According to r2SCAN, MnCo2Pd [P4mm] (P = 3 GPa) has an a-axis lattice constant of 2.765 Å, a cell length c of 6.589 Å, a crystal density of 9.205 g/cm^3, a ⟨d_NN⟩ of 2.475 Å, a minimum distance from Co to its nearest neighbors of 2.355 Å and a d_max from Co to its first coordination shell of 2.962 Å.
At the r2SCAN level, Fe4PtMn4 [I4/mmm] shows an a-axis lattice constant of 8.084 Å, a cell length c of 3.847 Å, a crystal density of 8.430 g/cm^3 and a ⟨d_NN⟩ of 2.624 Å.
According to r2SCAN, BeZnGeSiAs4 [I-4] has an a-axis lattice constant of 5.495 Å, a cell length c of 10.94 Å, a crystal density of 4.772 g/cm^3 and a ⟨d_NN⟩ of 2.330 Å.
At the BLYP level, iseite (Mn2Mo3O8) shows an a-axis lattice constant of 5.896 Å and a cell length c of 10.341 Å. Measurements on it find a = 5.801, c = 10.273 Å (298 K, X-ray powder diffraction).